Task: give the experimental result for ThAl2 (C32, P6/mmm, Z = 1).
Answer: cell volume V 70 Å³

Q: What cell volume V has been measured for K2HfCl6 (K2PtCl6 type, Fm-3m, 36 atoms per cell)?
A: 1010 Å³.

Q: What cell volume V has been measured for CeRu2Si2 (I4/mmm, Z = 2)?
A: 172 Å³.

Q: What cell volume V has been measured for C10H18N8NiO2 (P-1, Z = 1, 100 K, diffraction)?
A: 339 Å³.

Q: What cell volume V has been measured for BiNSr3 (cubic antiperovskite, Pm-3m, Z = 1)?
A: 141 Å³.

Task: give the experimental result for PbSe (Fm-3m, Z = 4, 120 K, diffraction).
Answer: cell volume V 228 Å³

Q: What cell volume V has been measured for C4H4NO2 (P-1, Z = 4, 298 K, diffraction)?
A: 434 Å³.

Task: give the experimental result for Li2HfF6 (P-31m, 9 atoms per cell, diffraction structure determination).
Answer: cell volume V 100 Å³

Task: give the experimental result for Cr3Ge (A15, Pm-3n, Z = 2).
Answer: cell volume V 99 Å³

Q: What cell volume V has been measured for NiSbS (cubic, same type as NiAsS, P213, 12 atoms per cell)?
A: 208 Å³.

Q: What cell volume V has been measured for C10H8I2N2Pd (C2/c, 92 atoms per cell, 293 K, diffraction)?
A: 1210 Å³.

Q: What cell volume V has been measured for HfV2 (Fd-3m, 24 atoms per cell, polycrystal, powder X-ray diffraction)?
A: 403 Å³.

Q: What cell volume V has been measured for CaB2H4O6 (C2/c, 52 atoms per cell, diffraction)?
A: 425 Å³.

Q: What cell volume V has been measured for NiZn (β1, tetragonal AuCu type, P4/mmm, 2 atoms per cell)?
A: 25 Å³.

Q: What cell volume V has been measured for LaAlO3 (R-3c, hexagonal axes, 30 atoms per cell, diffraction)?
A: 331 Å³.

Task: give the experimental result for FeCO3 (siderite, R-3c, hexagonal axes, Z = 6).
Answer: cell volume V 298 Å³

Q: What cell volume V has been measured for Mg2SnO4 (spinel, Fd-3m, Z = 8)?
A: 644 Å³.

Q: What cell volume V has been measured for C7H7Cl2NO2S (P-1, 40 atoms per cell, 299 K, diffraction)?
A: 481 Å³.

Task: give the experimental result for NaBe4SbO7 (swedenborgite, P63mc, 26 atoms per cell, X-ray diffraction).
Answer: cell volume V 232 Å³

Q: What cell volume V has been measured for GdAl3 (Ni3Sn type, P63/mmc, 8 atoms per cell, X-ray powder diffraction)?
A: 160 Å³.

Q: What cell volume V has been measured for PuFe2 (C15, Fd-3m, 24 atoms per cell, Pu-rich phase limit, X-ray powder diffraction)?
A: 372 Å³.

Q: What cell volume V has been measured for Th2CoB10 (Pbam, Z = 2, single crystal, single-crystal X-ray diffraction)?
A: 264 Å³.

Task: give the experimental result for CaRhO3 (Cmcm, Z = 4, powder X-ray diffraction).
Answer: cell volume V 222 Å³

Q: What cell volume V has been measured for LiLa2SbO6 (P21/c, 20 atoms per cell, diffraction)?
A: 256 Å³.